First-principles data

Calculations on La2AgBiS5 [Pnma, orthorhombic] with r2SCAN yield a number of electrons in occupied 4d states per Ag atom of 9.8, an occupied Ag 4d band center relative to the valence band maximum of -3.51 eV, a number of electrons in occupied 5d states per La atom of 1.7, a number of electrons in occupied 4f states per La atom of 0.2, an occupied La 4f band center relative to the valence band maximum of -1.81 eV and a number of electrons in occupied 6s states per Bi atom of 2.0.
Calculations on Ag2HgGeSe2Te2 [C2, monoclinic] with HSE06 yield an average volume per atom of 29.6 Å^3/atom.
Calculations on TiTaMnNi [F-43m, cubic] with r2SCAN yield an a-axis lattice constant of 6.027 Å, a ρ_calc of 10.39 g cm⁻³, a mean NN distance of 2.610 Å, a minimum distance from Ti to its nearest neighbors of 2.610 Å and a maximum first-shell bond length around titanium of 2.610 Å.
Calculations on a (110) slab of Cu2InGaTe4 [I-4, tetragonal] (terminated by Te over CuGa and, on the other side, terminated by CuInTe2 over Te) with r2SCAN+rVV10 yield a surface energy γ̄ (mean of top and bottom surfaces) of 0.48 J m⁻² and an average tensile surface stress (τ11 + τ22)/2 of 0.3 N/m.
With r2SCAN, we obtain for Tm3Cu4Sn4 [Immm, orthorhombic] an average volume per atom of 19.9 Å^3/atom. In experiments on Tm3Cu4Sn4 (C2/m), the volume is 19.97 Å³/atom (diffraction).
Calculations on LaOSe [Cmce, orthorhombic] with HSE06 yield a theoretical Eg of 1.40 eV.
Calculations on Sr3GaAl [Pmmn, orthorhombic] with r2SCAN yield a number of electrons in occupied 4s states per Ga atom of 1.3, a centroid of the occupied Ga 4s PDOS (EF = 0) of -6.05 eV, a number of electrons in occupied 4p states per Ga atom of 3.1, a centroid of the occupied Ga 4p PDOS (EF = 0) of -1.65 eV, a number of electrons in occupied 3p states per Al atom of 2.9 and a centroid of the occupied Al 3p PDOS (EF = 0) of -1.65 eV.
With r2SCAN+U, we obtain for KVOF3 [C2/m] a K0 of 36 GPa.